Calculated properties

## rhombohedral perovskite potassium niobate
DFT-PBEsol results
lowest optical phonon at the zone centre (negative if imaginary): 179.3 cm⁻¹
mean lattice thermal conductivity at 300 K: 8.078 W/(m K)
lattice thermal conductivity across the c axis at 300 K: 8.072 W/(m K)
mean lattice thermal conductivity at 300 K with a single isotope of each element: 8.125 W/(m K)
experiment: KNbO3 (orthorhombic, Amm2): thermal conductivity = 4 W/(m K)

## MoAs (molybdenum monoarsenide) (I41md, no. 109)
DFT-PBEsol results
theoretical band gap: 0.0 eV

## P4S3I2 (Cm)
r2SCAN+D4 results
magnetic moment: 0.0 μB per atom

## (H3O)CoBr3 (P21, no. 4)
DFT (r2SCAN) results
density: 3.19 g/cm³
energy above competing phases: 23 meV/atom
cohesive energy: 3.05 eV/atom

## sodium-doped SnSe with a dopant concentration of 10^18.9 cm⁻³, grown at 400 °C with anion share 1 and a hydrogen partial pressure of 10^−3 bar
VASP (PBEsol with hybrid band edges) results
log10 of the holes per cm³: 18.95
acceptor level: 0.00163 eV
log10 of the compensating charge per cm³: 13.31
supersaturation: -0.247 eV

## crystal of germanium grown at 650 °C with gallium impurities at a density of 10^20.1 cm⁻³
VASP (PBEsol) results
remark: in holes, at the solubility limit
log10 of the doping limit per cm³: 20.80

## fcc copper
PBE+D3 results
remark: doubtful
shear modulus (Hill average): 65.20 GPa
Young's modulus (Hill average): 172.7 GPa
elastic constant C11: 213.6 GPa
elastic constant C12: 139.5 GPa
elastic constant C44: 95.18 GPa
Poisson's ratio (Hill average): 0.325
experiment: shear modulus = 45.5 GPa (polycrystal, 293 K), Young's modulus = 129.8 GPa (fcc), C11 = 168 GPa (single crystal, 300 K), C12 = 121.4 GPa (cubic, single crystal, 298 K), C44 = 75.3 GPa (fcc, single crystal, 298 K), Poisson's ratio = 0.35 (298 K)

## molybdenum rhenium sulfide MoReS4 (Pmmn, no. 59), two-dimensional crystal, 1L nanosheet
PBE+D3(BJ) results
cleavage energy: 0.6 J/m²